First-principles data

[r2SCAN+SOC] La5GaSe8 in I-4, free holes: highest power factor normalised by the relaxation time at 300 K = 10 ×10¹⁰ W/(m K² s), highest power factor normalised by the relaxation time at 600 K = 19 ×10¹⁰ W/(m K² s), highest power factor normalised by the relaxation time at 900 K = 24 ×10¹⁰ W/(m K² s)
[r2SCAN shifted to the HSE06 gap] TRHSe (Rb3HSe2O8) in C2/c: refractive index at 589 nm nearly parallel to a* = 1.59, refractive index at 589 nm at 3° to the c axis = 1.63, refractive index nb at 589 nm = 1.64
[r²SCAN] MgZr8Pb3C6 in P63/mcm: net magnetization = 0.00 μB per atom
[r2SCAN+rVV10 with the gap of HSE06, with independent particles] Tl2Sn2S5 in C2/c: thin-film extinction coefficient (k) at λ = 193 nm = 2.23, Re(ñ) of the film at 193 nm = 2.07
[r²SCAN] TiPd12Sb3 in P4/mmm: perceptual lightness L* = 83, redness (a*) = 1, yellowness (b*) = 3, C* (CIELAB color) = 3
[r2SCAN+rVV10] Ba2CaAu3Bi4 in P-4m2: N_5d(EF) of Ba in states/(eV·Ba atom) = 0.12, N_3d(EF) of Ca in states/(eV·Ca atom) = 0.051, N_5d(EF) of Au in states/(eV·Au atom) = 0.047, N_6s(EF) of Bi in states/(eV·Bi atom) = 0.019, N_6p(EF) of Bi in states/(eV·Bi atom) = 0.20
[r²SCAN] La2(CN2)3 in C2/m: rms vibrational amplitude of lanthanum along a single axis at T = 0 K = 0.035 angstrom, rms vibrational amplitude of carbon along a single axis at T = 0 K = 0.059 angstrom, rms vibrational amplitude of nitrogen along a single axis at T = 0 K = 0.066 angstrom
[r2SCAN+rVV10] Rb2TcCl5F in I4mm: mean Rb Bader volume = 27.0 Å^3, mean Tc Bader volume = 11.9 Å^3, mean Cl Bader volume = 29.3 Å^3, mean F Bader volume = 18.6 Å^3
[PET-OMAD-S (machine-learned potential)] AgCuBi in I4mm: lowest q = 0 optical phonon frequency ν_opt (minus sign if imaginary) = 50.60 cm^-1
[r2SCAN+rVV10] Sb4Te3 in R-3m, (10-17) surface plane: surface energy = 0.38 J/m2
[r²SCAN] SrPdGeN in P4/nmm: λe-ph = 0.38, proportion of the total e-ph coupling strength λ carried by the three lowest-lying branches = 14 %, superconducting transition temperature = 0.24 K, superconducting Tc from anisotropic theory = 0.40 K, McMillan Tc = 0.28 K, Allen–Dynes Tc = 0.28 K
[r²SCAN] Sr4ZnO5 in Pca21: crystal density = 5.10 g/cm^3, E_hull (compound itself excluded from the hull) = 22 meV atom⁻¹, atomisation energy per atom = 4.98 eV atom⁻¹
[r²SCAN] La2Rh5Ge4 in Fmmm: mean La Bader volume = 21.8 Å^3, mean Rh Bader volume = 19.4 Å^3, mean Ge Bader volume = 16.1 Å^3
[r²SCAN] SrAgP in P-6m2: electric field gradient Vzz at P = -3.97 ×10²¹ V/m², P-site field-gradient asymmetry parameter = 0.00
[r²SCAN] Ca16Zr6TiSn9N32 in C2/m: net magnetization = 0.00 μB per atom
[r²SCAN] CaMnGe in Pnma: largest local moment = 4.01 Bohr magnetons, μ0M = 0.00 T, energy change from FM to the most stable non-FM ordering = -230 meV per magnetic atom; vs observed: CaMnGe (P4/nmm): ordered moment = 3.8 μB (powder, for Mn, neutron diffraction)
[r²SCAN] Ca2Zn4Ga3Si in P-4m2: mean atomic volume = 18.5 Å^3/atom
[SevenNet-0 (machine-learned potential)] ScAuO2 in R-3m: incompressibility = 136 GPa
[HSE] Sr2MgReN4 in P21/m: computed direct band gap = 0.81 eV
[r²SCAN] BaZnGa2Si in Imm2: computed energy gap = 0.00 eV
[PET-OMAD-S (machine-learned potential)] Cd2STe in P3m1: incompressibility = 47 GPa
[optB86b-vdW] half-Heusler MnNiSb in F-43m: unit-cell parameter a = 5.869 angstrom; vs observed: a = 5.929 Å (C1_b)
[r²SCAN] SrZn2Ga2 in I4/mmm: formation energy = -0.42 eV atom⁻¹
[r2SCAN+rVV10 with HSE06 band edges] F-43m BeTe(110) on I4/mmm Sr3Ti2O7(001), fit 2: VBO (film − the substrate) = -0.391 eV, CBO (film − the substrate) = -1.46 eV